Computed values

PET-OMAD-S (machine-learned potential) run on Hf3Ni4Sn4Zr [P-43m, no. 215] finished: mean linear thermal expansion coefficient at 300 K = 8.499 10⁻⁶/K, mean Grüneisen parameter at 300 K = 1.503, heat capacity at constant pressure at 300 K = 286.3 J/(mol K), entropy at 298.15 K = 400.0 J/(mol K)
PET-OMAD-S (machine-learned potential) run on cubic PZr finished: mean linear thermal expansion coefficient at 300 K = 10.42 10⁻⁶/K, mean Grüneisen parameter at 300 K = 2.095, heat capacity at constant pressure at 300 K = 45.50 J/(mol K), entropy at 298.15 K = 59.08 J/(mol K)
DFT (PBEsol) run on Cu3Au-type Au3Pd finished: mean linear thermal expansion coefficient at 300 K = 12.75 10⁻⁶/K, mean Grüneisen parameter at 300 K = 2.778, heat capacity at constant pressure at 300 K = 101.40 J/(mol K), entropy at 298.15 K = 174.00 J/(mol K)
PET-OMAD-S (machine-learned potential) run on chalcopyrite GaLiTe2 [I-42d, no. 122] finished: mean linear thermal expansion coefficient at 300 K = 16.66 10⁻⁶/K, mean Grüneisen parameter at 300 K = 1.053, heat capacity at constant pressure at 300 K = 94.40 J/(mol K), entropy at 298.15 K = 154.08 J/(mol K) [measured: linear thermal expansion coefficient = 9.8 10⁻⁶/K (chalcopyrite, 303 to 563 K, variable-temperature powder XRD)]